Simulation summary

Compound; Space group; Case; Method; Result; lab value
O6Si2SnZn; R3, #146; -; TM; calculated smallest direct gap 2.953 eV; -
Cl3MoN; P-1, #2; two-dimensional crystal, 1L; rVV10; calculated smallest direct gap 1.638 eV; -
CdHg2Te3; I-4m2, #119; (100) face, 6.9 Å thick layer; HSE06; calculated smallest direct gap 1.590 eV; -
Cd5HgS3Te3; Cm, #8; (001) plane strained biaxially by -1.6%; M06-SX; calculated smallest direct gap 1.105 eV; -
Cs2Na3LiBiAs; Pm; -; HSE06; calculated smallest direct gap 0.577 eV; -
Rb2S4Sn2Sr; C2/m, #12; (001) plane strained biaxially by +2%; HSEsol; calculated smallest direct gap 1.460 eV; -
CsH2Rb; R3m, #160; -; B3LYP; calculated smallest direct gap 4.050 eV; -
alpha-Ga2O3; R-3c, #167; -; HSE06; calculated smallest direct gap 4.886 eV; smallest direct gap 5.3 eV (α (corundum))
Ag4La3O4S4Sb; I4mm, #107; -; HSE06; calculated smallest direct gap 2.804 eV; -
87R-CSi; -; (0001) plane strained biaxially by +0.8%; mBEEF; calculated smallest direct gap 3.623 eV; unstrained CSi (3C, F-43m): smallest direct gap 6.0 eV (298 K)
HfPt3S6Se2; P3m1; -; HSE06+D3(BJ); "calculated smallest direct gap 1.326 eV; hole mass (harmonic mean over directions) 0.843 m_e"; -
Al2PSb; P3m1, #156; -; HSE06; calculated smallest direct gap 0.941 eV; -
Ge2Si; I41/amd; -; HSE06@PBE; calculated smallest direct gap 1.019 eV; -
Rh2O3(II)-type In2O3; -; uniaxial [010] strain of +1.5%; sX-LDA; calculated smallest direct gap 2.211 eV; unstrained In2O3 (cubic bixbyite, Ia-3): band gap 2.9 eV
Al3BP4; R3m; on the lattice of Al3BAs4; HSE06; calculated smallest direct gap 1.563 eV; -
AgMgScSe3; Cm, #8; same cell size and shape as MgAgGaSe3; HSE06; calculated smallest direct gap 2.753 eV; -